DFT results

CdTe, doped with 10^17 cm⁻³ Cu, grown at 700 °C with anion share 1 was studied in r2SCAN, where its log10 of the holes per cm³ equals 18.36, its acceptor level equals 0.109 eV, its log10 of the compensating charge per cm³ equals 14.51 and its supersaturation equals -0.939 eV.

Within r2SCAN+rVV10, magnesium scandium sulfide (MgSc₂S₄) (#10) is found to have a change of the mean refractive index with pressure of 12.89 10⁻³ per GPa, a largest stress-optic coefficient of 6.49 per TPa, a largest acousto-optic figure of merit for longitudinal sound of 9.58 10⁻¹⁵ s³/kg and a largest Brillouin figure n⁷p²/ρv of 898 10⁻⁹ m² s/kg.

Within r2SCAN+rVV10, Rb2KO(NO2) (I4cm) is found to have a volume of 20.6 Å³ per atom.

chalcopyrite silver gallium selenide was studied in PET-OMAD-S (machine-learned potential), where its elastic constant C44 equals 16.83 GPa, its Poisson's ratio (Hill average) equals 0.375, its longitudinal speed of sound in a polycrystal equals 3.674 km/s, its transverse speed of sound in a polycrystal equals 1.641 km/s and its elastic Debye temperature equals 190.2 K. Experimentally, it has a C44 of 21.2 GPa (inelastic neutron scattering) and a Debye temperature of 156 K (chalcopyrite).

sodium bismuth tungstate (NaBiW₂O₈) (#82) was studied in DFT-r2SCAN, where its volume equals 13.2 Å³ per atom.

cassiterite (tin dioxide) ((001)-plane biaxial strain: -4.5%, cell clamped out of plane) was studied in HSE06@PBE, where its calculated band gap equals 3.79 eV. As measured, unstrained SnO2 (P42/mnm) has a band gap of 3.5 eV (approximate).

ordered Hf₀.₅Zr₀.₅O₂ (#14) ([001]–[010] shear strain: +2.25%) was studied in DFT (LDA), where its hole mass (harmonic mean over directions) equals 1.918 m_e, its energy relative to the unstrained cell equals 3.577 meV/atom and its shear stress equals 4.131 GPa.

Within DFT-r2SCAN, MnTiO₄ (#31) is found to have a shear modulus of 125 GPa and a Young's modulus of 320 GPa.

palladium monotelluride (PdTe) (#129) was studied in DFT-r2SCAN, where its density equals 8.41 g/cm³, its energy above competing phases equals 141 meV/atom, its cohesive energy equals 3.42 eV/atom and its states at Fermi level equals 0.57 per eV per atom. As measured, PdTe (P63/mmc) has a cohesive energy of 626 kJ/mol, or 3.24 eV per atom (heats of formation). As measured, PdTe (kotulskite, nickeline type, P63/mmc) has a density of 9.18 g/cm³.

SbAsCl5F3 (Cm) was studied in r2SCAN+D4, where its density equals 2.82 g/cm³.

Ni3Fe2Te2O12 (C2) was studied in DFT-r2SCAN, where its largest atomic moment equals 3.85 μB, its magnetisation equals 0.00 T and its lead of parallel spins over the best other order equals -53 meV per magnetic atom.

4H-SiC with aluminum and tin doping concentrations of 10^18.4 and 10^17.2 cm^-3, respectively, grown at 1650 °C, an anion share of 1 and a hydrogen pressure of 10^−1 bar was studied in r2SCAN (remark: hydrogen from H2 or its compound with the anion, whichever gives it the lower chemical potential), where its log10 of the holes per cm³ equals 17.75, its log10 of the compensating charge per cm³ equals 12.14 and its supersaturation equals 0.372 eV.